Values from experiment

Researchers measured B4Rh5 (P63/mmc, Z = 2, diffraction) and found that its unit-cell volume is 193 Å³.

Researchers measured C7H3Cl2NO4 (P-1, Z = 2, 295 K, diffraction) and found that its unit-cell volume is 449 Å³.

When FeGe2 (CuAl2 type, I4/mcm, 12 atoms per cell) is measured, the unit-cell volume is 173 Å³.

Researchers measured H2Nb (CaF2 type, Fm-3m, 12 atoms per cell) and found that its unit-cell volume is 94 Å³.